{"compound": "Sn2PtFeTa2", "space_group": "I-42d, #122", "method": "r2SCAN", "highest polar LO phonon frequency [cm-1]": 318}
{"compound": "Bi2InO4Br", "space_group": "P4/mmm", "method": "r2SCAN", "modulus of the indium nuclear quadrupole coupling e²Qq/h [MHz]": 9.25, "position of the highest-frequency peak in the indium NQR spectrum [MHz]": 1.54, "electric field gradient Vzz at O [×10²¹ V/m²]": -3.34, "(Vxx − Vyy)/Vzz at the O site": 0.99, "modulus of the oxygen nuclear quadrupole coupling e²Qq/h [MHz]": 2.07, "position of the highest-frequency peak in the oxygen NQR spectrum [MHz]": 0.548}
{"compound": "AlGa3P4", "space_group": "P-43m, #215", "system": "conduction electrons", "method": "PBEsol on HSE06 bands + spin-orbit coupling", "maximum phonon energy [meV]": 56}
{"compound": "Ag5KS3", "space_group": "P-62c, #190", "system": "hydrogen at an interstitial site (H_i), in the growth that favours it most", "method": "r2SCAN with HSE06 band edges", "E_form (EF at midgap) [eV]": 1.04}
{"compound": "Ru2CoBa3O9", "space_group": "Cmcm, #63", "method": "r2SCAN+U", "a-axis electron effective mass [m_0]": 9.8}
{"compound": "C2H6N10", "space_group": "P-1", "expt.": "volume 9.70 Å³/atom (150 K, diffraction)", "method": "r2SCAN+rVV10", "V/N [Å^3/atom]": 9}
{"compound": "K2Mn(SeO3)2", "space_group": "R-3m", "method": "r2SCAN+U shifted to the HSE06 gap", "static refractive index n(0)": 1.77, "high-frequency dielectric constant": 3.14, "RI at 589 nm": 1.80, "long-wavelength Δn": 0.161, "refractive-index anisotropy at 589 nm": 0.175, "Abbe number": 40}
{"compound": "Mo3GeSi5", "space_group": "I4mm", "system": "+1% biaxial strain in the (110) plane", "method": "optPBE-vdW", "mean density of states in a window of roughly ±0.2 eV centred on EF [states/eV per atom]": 0.112, "E_strained − E_unstrained [meV/atom]": 3.920, "average in-plane normal stress (+ tensile, − compressive) [GPa]": 4.422}
{"compound": "FeYSb2", "space_group": "P4/nmm, #129", "system": "121Sb Mössbauer resonance", "method": "r2SCAN", "average isomer shift relative to InSb [mm/s]": 0.48}
{"compound": "Sn3Co8Cu4Si", "space_group": "R-3m, #166", "system": "at 2 GPa", "method": "PET-OMat-S (machine-learned potential)", "V/N [Å^3/atom]": 12}
{"compound": "Bi (0001)/SrMg2As2 (0001), lattice match 2", "method": "r2SCAN+rVV10", "remark": "this method failed a lab check: work of separation", "work of separation [J/m2]": 0.427}
{"compound": "Cr3Si", "space_group": "Pm-3n", "expt.": "band gap 0 eV (A15, metallic, no gap)", "method": "HSEsol", "calculated E_gap [eV]": 0.0}
{"compound": "ε-Bi2O3", "space_group": "Pccn", "system": "(010) surface, ending in O over Bi, from the bulk band edges", "method": "HSE06", "conduction band minimum below the vacuum level [eV]": 3.9}
{"compound": "CaZrTi2O7", "space_group": "C2", "system": "neutral O interstitial, 33-atom cell, from the pure elements", "method": "r2SCAN", "E_form [eV]": 0.7}
{"compound": "Y2Cl2I3Br", "space_group": "P1", "method": "LDA", "V/N [Å^3/atom]": 36}
{"compound": "ReO3-type TiF3", "method": "PBEsol", "lowest optical phonon frequency at Γ (imaginary shown as negative) [cm-1]": 188.4}
{"compound": "CuTa2Te4", "space_group": "Pm", "method": "r2SCAN", "colour parameter L*": 65, "CIELAB a* (+ red, − green)": -1, "CIE b*": -3, "C*ab": 3}
{"compound": "Cd2MgTe3", "space_group": "Cc, #9", "system": "antisite cadmium on the magnesium sublattice (CdMg), in the growth that favours it most", "method": "r2SCAN+rVV10 with HSE06 band edges", "defect formation energy of the +2 charge state for EF at the valence band edge [eV]": 0.85, "defect formation energy of the 0 charge state for EF at the valence band edge [eV]": -0.02}
{"compound": "CoCa6N5", "space_group": "P6_3/mcm, #193", "method": "r2SCAN", "vibrational free energy at 50 K [meV/atom]": 54, "vibrational free energy at 100 K [meV/atom]": 52, "vibrational free energy at 200 K [meV/atom]": 42, "vibrational free energy at 298 K [meV/atom]": 23, "vibrational free energy at 600 K [meV/atom]": -75, "vibrational free energy at 1000 K [meV/atom]": -261}
{"compound": "La5YAl6", "space_group": "Immm", "method": "r2SCAN", "K0 [GPa]": 53}
{"compound": "ZnAu2Y", "space_group": "Pnma, #62", "method": "r2SCAN", "NN Au–Zn separation [angstrom]": 2.59, "NN Y–Au separation [angstrom]": 2.97}
{"compound": "Zn2SrF7", "space_group": "Cmmm, #65", "method": "HSE06", "largest sphere-integrated F moment magnitude [μ_B]": 0.27, "largest sphere-integrated Zn moment magnitude [μ_B]": 0.12}
{"compound": "C2H6Ag2N12", "space_group": "C2/c", "system": "electrons", "method": "HSE06 + spin-orbit coupling", "remark": "The electrons are so heavy that they may hop rather than move in bands, which the calculation assumes", "Seebeck coefficient (1e+18 cm⁻³ doping, 300 K) [μV/K]": -749, "Seebeck coefficient (1e+19 cm⁻³ doping, 300 K) [μV/K]": -550, "Seebeck coefficient (1e+20 cm⁻³ doping, 300 K) [μV/K]": -351, "Seebeck coefficient (1e+21 cm⁻³ doping, 300 K) [μV/K]": -145}
{"compound": "BiMgVO5", "space_group": "P21/c", "system": "N on O's site, site 4e at 0.3 0.57 0.83, in the growth that favours it most", "method": "r2SCAN with HSE06 band edges", "E_form (EF at midgap) [eV]": 3.04}